Simulation summary

Compound, Symmetry, Method, Bulk modulus [GPa], lab value
Fe5Co2Ga, P4/mmm, r2SCAN meta-GGA, 174, -
Y2FeCrO6, P21/c, r2SCAN meta-GGA, 200, -
Cd2ZnTe3, Cc, r²SCAN+rVV10, 46, -
Ca2GeS4, Pnma, r²SCAN+rVV10, 46, -
La9In3C2, P-3m1, r2SCAN meta-GGA, 44, -
Sn3Ge3S4Te2, Cm, DFT (PBEsol), 37, -
CaCu3Ge4O12, Im-3, B3LYP, 217, -
delafossite CoPdO2, R-3m, r²SCAN+D4, 234, "bulk modulus = 224 GPa (3-layer polytype, powder, high-pressure XRD to 10 GPa)"